UO2(H2AsO4)2·H2O (C2/c) by r2SCAN+rVV10 and r2SCAN => electron Frohlich coupling 41.1, hole Frohlich coupling 10.8, mean longitudinal polar phonon 49 meV
Ba2Y2O5 (C2/m), O vacancy, site 2a at 0 0 0 by r2SCAN with HSE06 band edges (remark: further charges may be stable) => emission width at 300 K (hole capture at charge +1) 0.59 eV
CoFeTa4O12 (Cmmm), at 600 K by r2SCAN+U => frequency below which heat is carried in 100 nm grains (50%) 88 cm-1, frequency below which heat is carried in 100 nm grains (90%) 331 cm-1
Cs2RbYF6 (Fm-3m), electrons in the conduction band by HSE06 with spin–orbit coupling => Seebeck coefficient at 900 K (doping 1e+18 per cm³) -542 μV/K, Seebeck coefficient at 900 K (doping 1e+19 per cm³) -345 μV/K, Seebeck coefficient at 900 K (doping 1e+20 per cm³) -162 μV/K
CuSbTeS (Pnma) by r2SCAN with independent particles and HSE06's gap, where absorption reaches 1 per μm (remark: by direct transitions alone, 0.08 eV above the indirect gap) => photon energy at which absorption reaches 1 per μm 1.01 eV
Sc4Ni3Rh (Pmmm) by r²SCAN => unscreened plasma energy of free electrons 5.74 eV, least unscreened plasma energy over polarisations 5.18 eV, lowest plasmon 12.98 eV, plasmonic quality −ε1/ε2 at 633 nm 0.31, sunlight absorbed by an opaque piece 41 %, daylight through a 10 nm film 50 %
Hf2CoCu (P4/mmm) by r²SCAN => net moment 0.11 μB per atom
YRu2AlC (Cmcm) by r²SCAN => volume 15.6 Å³ per atom
La2SnBi5 (Cmmm) by r2SCAN+rVV10 => colour CIELAB (L*) 85, colour CIELAB (a*) 1, colour CIELAB (b*) 3, colour CIELAB (C*) 3
RbPbBi (P63mc), +2% biaxial strain in the (11-20) plane by N12 => energy relative to the unstrained cell 2.760 meV/atom, mean in-plane stress, positive in tension 0.526 GPa
Cs3K2IrO6 (C2/m) by r²SCAN => resistivity times mean free path along worst axis 580 ×10⁻¹⁶ Ω m², spin polarisation of current 100 %
Na3LiZr3Se8 (R-3m) by r²SCAN => theoretical least direct gap 0.81 eV
AgBF4 (Cmcm), F-site Br (Br(F)) (site 1 of 2), 1 in 24 by DD-r2SCANH => theoretical widest gap near the Fermi level 7.453 eV, theoretical gap between filled and empty levels 7.453 eV
Zr5Pb3P (P63/mcm) by r²SCAN => absorption of a small sphere in water (400 to 700 nm) 13 μm²/μm³, absorption of a small sphere in water (700 to 1350 nm) 4.7 μm²/μm³
beta-ZnMoO4, -3% biaxial strain in the (100) plane by HSE06 => theoretical smallest direct gap 3.854 eV, energy relative to the unstrained cell 15.25 meV/atom, mean in-plane stress, positive in tension -7.622 GPa [experiment: unstrained ZnMoO4 (P2/c): band gap = 3.17 eV (powder, diffuse reflectance)]
Cs2ZnNiF6 (R-3m) by r2SCAN+U => net moment 0.00 μB per atom